At the r2SCAN+rVV10 with HSE06 band edges level, P63/mmc MoTe2(0001) deposited on P63/mmc LiO(0001) shows a valence band offset (MoTe2 relative to LiO) of 0.06 eV and a conduction band offset (MoTe2 relative to LiO) of -3.09 eV.

At the r2SCAN meta-GGA level, the InGaAlBiSb2(11-20) surface (P3m1) shows an E_surf of 0.47 J/m2.

At the r2SCAN with HSE06 band edges level, N_{O} in paralstonite barium calcium carbonate (site 6g at 0.19 0.51 0.64, in the growth that favours it most) (remark: further charges may be stable) shows a defect formation energy of the 0 charge state for EF at the valence band edge of 2.69 eV and a defect formation energy of the -1 charge state for EF at the valence band edge of 5.36 eV.

According to r2SCAN meta-GGA, Li2MnCl4 (I-42m) has a maximum atom-resolved spin moment of 4.278 Bohr magnetons.

According to r2SCAN+D3(BJ), a 2D sheet of orthorhombic copper germanate (Pmma) (2 layers) (remark: not the ground state) has an energy of cleavage of 0.78 J/m2.

At the HSEsol level, perovskite YTiO3 (Pnma) shows a bulk modulus K of 204 GPa. Experiment gives YTiO3 (Pnma) a bulk modulus of 163 GPa (orthorhombic perovskite (GdFeO3 type), 295 K, synchrotron powder XRD in diamond-anvil cell).

At the r2SCAN meta-GGA level, Bi2TiO5 (Cmc21) shows a NLO coefficient d_powder of 2.77 pm/V, a d_max for E(2ω) ∥ E(ω) of 3.27 pm/V and a Miller's ratio of 0.041 pm/V.

At the HSE06 hybrid DFT level, the Ba9Ge4O(100) surface (I4/m) (BaO termination above Ge, from the bulk band edges) shows a surface IP of 2.39 eV.

According to r2SCAN+U, FePdSbO6 (P-31c) has a Fe RMS displacement per axis at 298 K of 0.065 Å, a Pd RMS displacement per axis at 298 K of 0.049 Å, a Sb RMS displacement per axis at 298 K of 0.053 Å and an O RMS displacement per axis at 298 K of 0.069 Å.

According to r2SCAN meta-GGA, ZrNbC2 (R-3m) has a volume per atom of 12.1 Å3/atom.

At the r2SCAN with HSE06 band edges level, La_{i} in La2Zr2O7 (lanthanum zirconate) (Fd-3m) (in the growth that favours it most) (remark: further charges may be stable) shows a defect formation energy of the +3 charge state for EF at the valence band edge of -8.20 eV, a defect formation energy of the +2 charge state for EF at the valence band edge of -3.59 eV and a defect formation energy of the +1 charge state for EF at the valence band edge of 0.44 eV.

At the r2SCAN with HSE06 band edges level, Sb on Sn's site in ZnSn2O5 (Cmcm) (in the growth that favours it most) shows a defect formation energy of the +1 charge state for EF at the valence band edge of -2.53 eV and a defect formation energy of the -1 charge state for EF at the valence band edge of 3.67 eV.

At the r2SCAN meta-GGA level, HgS2O7 (P21/c) shows an average Hg vibrational frequency ωav of 73 1/cm, an average S vibrational frequency ωav of 658 1/cm and an average O vibrational frequency ωav of 501 1/cm.

At the r2SCAN+rVV10 level, (SF3)(BF4) (trifluorosulfonium tetrafluoroborate) (P213) shows a ρ of 1.74 g/cm³, an energy relative to the most stable decomposition products of 35 meV/atom and a cohesive energy (E_coh) of 4.05 eV per atom.

According to r2SCAN meta-GGA, CsBaNp2O7 (P4/mmm) has an electron band mass of 3.00 m_0.

At the r2SCAN meta-GGA level, RbInP2O7 (rubidium indium pyrophosphate) (P21/c) (at 300 K) shows a phonon frequency below which 50% of the heat is carried of 50 1/cm and a phonon frequency below which 90% of the heat is carried of 273 1/cm.

According to HISS+SOC, NaBiHf2O6 (Imm2) (+2% uniaxial strain along [001]) (remark: without LO-TO splitting) has a maximum zone-center phonon frequency (no LO-TO splitting) of 828 1/cm.

According to HSE06 hybrid DFT, RbTlCuBr4 (P-1) has a max abs(m) in Cu atomic spheres of 0.57 Bohr magnetons.

According to r2SCAN meta-GGA, SrAgAs (P-62m) has a R(450 nm) of 46 %, a R(550 nm) of 38 %, a R(633 nm) of 35 % and a R(650 nm) of 35 %.

According to r2SCAN meta-GGA, Rb2CeCu3F12 (Cm) has a hull distance of 47 meV/atom, a cohesive energy (E_coh) of 4.24 eV per atom and a ρ of 4.19 g/cm³.

According to r2SCAN+rVV10, Ba5Bi2Sb (Pbam) has a Vzz at the Bi nucleus of 10.0 ×10²¹ V/m², an asymmetry parameter of the electric field gradient at Bi of 0.03, a modulus of the bismuth nuclear quadrupole coupling e²Qq/h of 102 MHz, a maximum bismuth nuclear quadrupole resonance (NQR) frequency of 17.0 MHz, a Vzz at the Sb nucleus of 13.9 ×10²¹ V/m² and an asymmetry parameter of the electric field gradient at Sb of 0.34.

According to r2SCAN+rVV10, C19H14O2S3 (P-1) has a hull distance of 200 meV/atom, a cohesive energy (E_coh) of 5.16 eV per atom and a ρ of 1.51 g/cm³.

According to DFT (PBEsol), CaMg3H4N4 (P2) has a lowest Γ-point phonon frequency excluding acoustic modes (imaginary reported as negative) of 177.6 1/cm.

According to HSE06 hybrid DFT, Si_{O} in a-Al2HfO5 (remark: this method missed its lab check; a learned potential made the glass; often inside a band) has a spread (1σ) across sites of the vertical defect level above Ev for charge -1 to -2 of 0.52 eV.

According to r2SCAN meta-GGA, CaB4O7 (calcium tetraborate) (Pmn21) (remark: signs depend on the cell's orientation) has a piezoelectric stress coefficient e15 of -0.69 C/m², a piezoelectric stress coefficient e24 of -0.52 C/m², a piezoelectric stress coefficient e31 of -1.07 C/m², a piezoelectric stress coefficient e32 of -0.80 C/m² and a piezoelectric stress coefficient e33 of -0.66 C/m².

At the r2SCAN meta-GGA level, a chemically disordered alloy of Co0.733Fe0.267Ti2S4 (C2/m) shows a volume per atom of 16.5 Å3/atom.

At the r2SCAN's bands fitted to HSE06's (with spin-orbit coupling) level, Ag2PdO3 (R32) (temperature: 900, bands: hse06, carriers: electrons, doping: 19) shows an electronic band gap used (HSE06 hybrid functional, spin-orbit effects included) of 1.28 eV.

According to r2SCAN meta-GGA, FeNiPt (Amm2) has a bare plasma frequency ωpl of 5.73 eV, a Fermi-surface rms average of vF of 5.39 ×10⁵ m/s, a product of electrical resistivity ρ and carrier mean free path λ of 10.6 ×10⁻¹⁶ Ω m², a smallest principal plasma frequency of 5.53 eV, a maximum Drude plasma frequency of 5.89 eV and a product of resistivity and electron mean free path along the most favourable axis of 8.89 ×10⁻¹⁶ Ω m².

According to r2SCAN+rVV10, K3Pb2CeSe6 (C2/m) has an average QTAIM atomic volume of K of 21.7 Å³, an average QTAIM atomic volume of Pb of 25.0 Å³, an average QTAIM atomic volume of Ce of 19.8 Å³ and an average QTAIM atomic volume of Se of 38.3 Å³.

At the r2SCAN meta-GGA level, MgS2O7 (magnesium pyrosulfate) (P-1) shows a nearest-neighbour bond length d(S–O) of 1.44 Å and a nearest-neighbour bond length d(Mg–O) of 2.04 Å.

According to r2SCAN and r2SCAN+rVV10, MgHgSe2 (Pmn21) (remark: signs depend on the cell's orientation) has an EO coefficient r33 of -9.89 pm/V, an EO coefficient r13 of 4.55 pm/V, an EO coefficient r51 of 4.27 pm/V, an EO coefficient r23 of 2.53 pm/V and an EO coefficient r42 of 2.15 pm/V.

At the r2SCAN with spin–orbit coupling level, mobile electrons in scheelite hafnium germanate shows an absolute Seebeck coefficient S(T = 900 K) at doping level N = 1e+18 cm⁻³ of -753 μV K⁻¹, an absolute Seebeck coefficient S(T = 900 K) at doping level N = 1e+19 cm⁻³ of -554 μV K⁻¹, an absolute Seebeck coefficient S(T = 900 K) at doping level N = 1e+20 cm⁻³ of -357 μV K⁻¹ and an absolute Seebeck coefficient S(T = 900 K) at doping level N = 1e+21 cm⁻³ of -167 μV K⁻¹.